hexagonal Ti7Co3 (P63mc) / r2SCAN / energy above the hull (EAH): 115 meV atom⁻¹ / cohesive energy per atom: 4.83 eV atom⁻¹ / DOS at EF: 0.97 per eV per atom / γ_bare: 23.0 mJ/(mol K²) / mass density: 5.60 g cm⁻³
Y2Rh5CuB2 (P4/mbm) / r2SCAN / energy above the hull (EAH): 59 meV atom⁻¹ / cohesive energy per atom: 5.86 eV atom⁻¹ / DOS at EF: 0.47 per eV per atom / γ_bare: 11.2 mJ/(mol K²) / mass density: 9.23 g cm⁻³
tetragonal CeNi9Ge4 (I4/mcm) / r2SCAN / energy above the hull (EAH): 13 meV atom⁻¹ / cohesive energy per atom: 4.76 eV atom⁻¹ / DOS at EF: 0.87 per eV per atom / γ_bare: 28.6 mJ/(mol K²) / mass density: 8.77 g cm⁻³; vs observed: CeNi9Ge4 (phase not stated): Sommerfeld coefficient 5502 mJ/(mol K²) (0.08 K, C/T at 80 mK, non-Fermi-liquid, still temperature dependent)
cubic Sc6In2BO (Fm-3m) / r2SCAN / energy above the hull (EAH): 0.0 meV atom⁻¹ / cohesive energy per atom: 4.94 eV atom⁻¹ / DOS at EF: 0.40 per eV per atom / γ_bare: 9.5 mJ/(mol K²) / mass density: 4.64 g cm⁻³
ZrCrCo (Amm2) / r2SCAN / energy above the hull (EAH): 178 meV atom⁻¹ / cohesive energy per atom: 4.67 eV atom⁻¹ / DOS at EF: 0.81 per eV per atom / γ_bare: 5.73 mJ/(mol K²) / mass density: 7.37 g cm⁻³
hexagonal Nb3C2P (P63/mmc) / r2SCAN / energy above the hull (EAH): 55 meV atom⁻¹ / cohesive energy per atom: 7.08 eV atom⁻¹ / DOS at EF: 0.50 per eV per atom / γ_bare: 7.02 mJ/(mol K²) / mass density: 7.24 g cm⁻³
PdCuSn (I4mm) / r2SCAN / energy above the hull (EAH): 113 meV atom⁻¹ / cohesive energy per atom: 3.97 eV atom⁻¹ / DOS at EF: 0.28 per eV per atom / γ_bare: 2.01 mJ/(mol K²) / mass density: 9.94 g cm⁻³ / SOC-corrected formation energy: -0.217 eV atom⁻¹
monoclinic Zr6Rh2N (P21/c) / r2SCAN / energy above the hull (EAH): 54 meV atom⁻¹ / cohesive energy per atom: 6.34 eV atom⁻¹ / DOS at EF: 0.71 per eV per atom / γ_bare: 15.03 mJ/(mol K²) / mass density: 7.36 g cm⁻³
TmCuPb (P63mc) / r2SCAN (remark: 4f levels left out) / energy above the hull (EAH): 30 meV atom⁻¹ / DOS at EF: 0.12 per eV per atom / γ_bare: 0.84 mJ/(mol K²) / mass density: 11.27 g cm⁻³ / SOC-corrected formation energy: -0.484 eV atom⁻¹
tetragonal NiPdSb (P4/nmm) / r2SCAN / energy above the hull (EAH): 47 meV atom⁻¹ / cohesive energy per atom: 4.03 eV atom⁻¹ / DOS at EF: 0.67 per eV per atom / γ_bare: 4.74 mJ/(mol K²) / mass density: 9.75 g cm⁻³ / SOC-corrected formation energy: -0.259 eV atom⁻¹
monoclinic AgTeS2Br (P21/m) / r²SCAN+rVV10 / energy above the hull (EAH): 54 meV atom⁻¹ / cohesive energy per atom: 2.79 eV atom⁻¹ / DOS at EF: 0.05 per eV per atom / γ_bare: 0.60 mJ/(mol K²) / mass density: 4.96 g cm⁻³ / SOC-corrected formation energy: -0.118 eV atom⁻¹
monoclinic Sc3Co2Ga7 (P2/m) / r2SCAN / energy above the hull (EAH): 74 meV atom⁻¹ / cohesive energy per atom: 3.93 eV atom⁻¹ / DOS at EF: 0.45 per eV per atom / γ_bare: 12.8 mJ/(mol K²) / mass density: 6.18 g cm⁻³
SrIrSn3 (I4mm) / r2SCAN / energy above the hull (EAH): 8 meV atom⁻¹ / cohesive energy per atom: 4.26 eV atom⁻¹ / DOS at EF: 0.33 per eV per atom / γ_bare: 3.90 mJ/(mol K²) / mass density: 8.19 g cm⁻³ / SOC-corrected formation energy: -0.512 eV atom⁻¹
Sc2ZrN3 (Immm) / r2SCAN / energy above the hull (EAH): 0.0 meV atom⁻¹ / cohesive energy per atom: 6.83 eV atom⁻¹ / DOS at EF: 0.19 per eV per atom / γ_bare: 2.70 mJ/(mol K²) / mass density: 5.33 g cm⁻³
rhombohedral BaV6S8 (R-3) / r2SCAN / energy above the hull (EAH): 115 meV atom⁻¹ / cohesive energy per atom: 4.92 eV atom⁻¹ / DOS at EF: 0.55 per eV per atom / γ_bare: 19.5 mJ/(mol K²) / mass density: 4.02 g cm⁻³
D024 HfPd3 (P63/mmc) / r2SCAN / energy above the hull (EAH): 0.0 meV atom⁻¹ / cohesive energy per atom: 5.55 eV atom⁻¹ / DOS at EF: 0.15 per eV per atom / γ_bare: 1.44 mJ/(mol K²) / mass density: 13.1 g cm⁻³ / SOC-corrected formation energy: -0.881 eV atom⁻¹; vs observed: formation enthalpy -354 kJ/mol (powder, direct synthesis calorimetry)
Zn5Ga6 (C2/m) / r2SCAN / energy above the hull (EAH): 87 meV atom⁻¹ / cohesive energy per atom: 2.13 eV atom⁻¹ / DOS at EF: 0.24 per eV per atom / γ_bare: 6.3 mJ/(mol K²) / mass density: 6.46 g cm⁻³
monoclinic Ca3Cu3Ga8 (C2/m) / r2SCAN / energy above the hull (EAH): 61 meV atom⁻¹ / cohesive energy per atom: 3.28 eV atom⁻¹ / DOS at EF: 0.28 per eV per atom / γ_bare: 9.2 mJ/(mol K²) / mass density: 5.76 g cm⁻³
orthorhombic SrIrIn3Ga (Pmma) / r2SCAN / energy above the hull (EAH): 0.0 meV atom⁻¹ / cohesive energy per atom: 3.70 eV atom⁻¹ / DOS at EF: 0.29 per eV per atom / γ_bare: 4.08 mJ/(mol K²) / mass density: 8.41 g cm⁻³ / SOC-corrected formation energy: -0.539 eV atom⁻¹
Sr6In5Sn (Cmmm) / r2SCAN / energy above the hull (EAH): 62 meV atom⁻¹ / cohesive energy per atom: 2.73 eV atom⁻¹ / DOS at EF: 0.54 per eV per atom / γ_bare: 15.2 mJ/(mol K²) / mass density: 5.06 g cm⁻³ / SOC-corrected formation energy: -0.568 eV atom⁻¹
tetragonal Y2RhAu (P4/mmm) / r2SCAN / energy above the hull (EAH): 28 meV atom⁻¹ / cohesive energy per atom: 5.16 eV atom⁻¹ / DOS at EF: 0.55 per eV per atom / γ_bare: 5.16 mJ/(mol K²) / mass density: 9.22 g cm⁻³ / SOC-corrected formation energy: -0.899 eV atom⁻¹
rhombohedral SrAg9Bi2 (R-3m) / r2SCAN / energy above the hull (EAH): 106 meV atom⁻¹ / cohesive energy per atom: 2.76 eV atom⁻¹ / DOS at EF: 0.44 per eV per atom / γ_bare: 12.5 mJ/(mol K²) / mass density: 9.53 g cm⁻³ / SOC-corrected formation energy: -0.067 eV atom⁻¹
orthorhombic Er5Ni2Te2 (Cmcm) / r2SCAN (remark: 4f levels left out) / energy above the hull (EAH): 7 meV atom⁻¹ / DOS at EF: 0.78 per eV per atom / γ_bare: 16.56 mJ/(mol K²) / mass density: 9.27 g cm⁻³ / SOC-corrected formation energy: -0.903 eV atom⁻¹
tetragonal ordered Hf0.5Ti2.5Zn2 (P4/mmm) / r2SCAN / energy above the hull (EAH): 47 meV atom⁻¹ / cohesive energy per atom: 3.74 eV atom⁻¹ / DOS at EF: 0.57 per eV per atom / γ_bare: 6.70 mJ/(mol K²) / mass density: 6.97 g cm⁻³ / SOC-corrected formation energy: -0.172 eV atom⁻¹
monoclinic RhPtGe2 (P21/m) / r2SCAN / energy above the hull (EAH): 0.0 meV atom⁻¹ / cohesive energy per atom: 5.29 eV atom⁻¹ / DOS at EF: 0.14 per eV per atom / γ_bare: 1.32 mJ/(mol K²) / mass density: 11.69 g cm⁻³ / SOC-corrected formation energy: -0.554 eV atom⁻¹
hexagonal Nb6CoGa2 (P-62m) / r2SCAN / energy above the hull (EAH): 30 meV atom⁻¹ / cohesive energy per atom: 5.69 eV atom⁻¹ / DOS at EF: 0.57 per eV per atom / γ_bare: 12.15 mJ/(mol K²) / mass density: 8.38 g cm⁻³
MgMn4Pd15 (P4/mmm) / r2SCAN / energy above the hull (EAH): 2 meV atom⁻¹ / cohesive energy per atom: 4.19 eV atom⁻¹ / DOS at EF: 0.83 per eV per atom / γ_bare: 39.2 mJ/(mol K²) / mass density: 10.24 g cm⁻³
tetragonal Sc5InSi2 (I4/mcm) / r2SCAN / energy above the hull (EAH): 22 meV atom⁻¹ / cohesive energy per atom: 4.67 eV atom⁻¹ / DOS at EF: 0.68 per eV per atom / γ_bare: 12.80 mJ/(mol K²) / mass density: 3.90 g cm⁻³
MgAu6Ge (I4/mmm) / r2SCAN / energy above the hull (EAH): 92 meV atom⁻¹ / cohesive energy per atom: 3.38 eV atom⁻¹ / DOS at EF: 0.31 per eV per atom / γ_bare: 5.84 mJ/(mol K²) / mass density: 14.9 g cm⁻³ / SOC-corrected formation energy: -0.116 eV atom⁻¹
tetragonal Ti3Cu2Au2 (I4/mmm) / r2SCAN / energy above the hull (EAH): 0.0 meV atom⁻¹ / cohesive energy per atom: 4.44 eV atom⁻¹ / DOS at EF: 0.36 per eV per atom / γ_bare: 5.95 mJ/(mol K²) / mass density: 10.34 g cm⁻³ / SOC-corrected formation energy: -0.364 eV atom⁻¹
monoclinic Ca2Rh2Bi (C2/c) / r2SCAN / energy above the hull (EAH): 65 meV atom⁻¹ / cohesive energy per atom: 4.07 eV atom⁻¹ / DOS at EF: 0.31 per eV per atom / γ_bare: 3.65 mJ/(mol K²) / mass density: 7.24 g cm⁻³ / SOC-corrected formation energy: -0.573 eV atom⁻¹
hexagonal ScBC (P63/mmc) / r2SCAN / energy above the hull (EAH): 45 meV atom⁻¹ / cohesive energy per atom: 6.60 eV atom⁻¹ / DOS at EF: 0.12 per eV per atom / γ_bare: 0.81 mJ/(mol K²) / mass density: 4.20 g cm⁻³